First-principles data

Q: What does LDA give for Nb3Au (space group Pm-3n) (+3% biaxial strain in the (111) plane)?
A: The cell volume per atom is 17.6 Å3/atom.
Experiment gives unstrained Nb3Au (Pm-3n) a volume of 17.73 Å³/atom (diffraction).

Q: What does r2SCAN give for La2CuAg3Sn4 (space group P-4m2)?
A: The cell volume per atom is 24.0 Å3/atom.

Q: What does SevenNet-0 (machine-learned potential) give for LuNdO2 (space group R-3m)?
A: The cell volume per atom is 14.5 Å3/atom.

Q: What does r2SCAN give for Cu₂MoO₃ (space group P2₁/m) (spin polarisation off)?
A: The cell volume per atom is 12.7 Å3/atom.

Q: What does r2SCAN give for Tc₂MnSi (space group Fm3̄m)?
A: The cell volume per atom is 12.9 Å3/atom.

Task: estimate the PBEsol result for SrCuNiP₂ (space group I4̄m2).
Answer: cell volume per atom 15.4 Å3/atom

Q: What does PBEsol give for RhSnTe (space group P21/c) (at 1 GPa)?
A: The cell volume per atom is 21.8 Å3/atom.

Task: estimate the r²SCAN+U result for YCoB2O6 (space group P-1).
Answer: cell volume per atom 9.4 Å3/atom

Task: estimate the r²SCAN+rVV10 result for C₉H₁₁Br₂NO₅ (space group P1̄).
Answer: cell volume per atom 10.0 Å3/atom

Q: What does PBEsol give for alpha-Ti (space group P63/mmc)?
A: The cell volume per atom is 16.6 Å3/atom.
As measured, Ti (P63/mmc) has a volume of 17.66 Å³/atom (diffraction).

Q: What does r²SCAN+rVV10 give for SnSb₂S₂Te₂ (space group R3m)?
A: The cell volume per atom is 28.3 Å3/atom.

Task: estimate the LDA result for magnesium ditelluride (space group Pnnm).
Answer: cell volume per atom 28.8 Å3/atom
In experiments on MgTe2 (Pa-3), the volume is 28.89 Å³/atom (diffraction).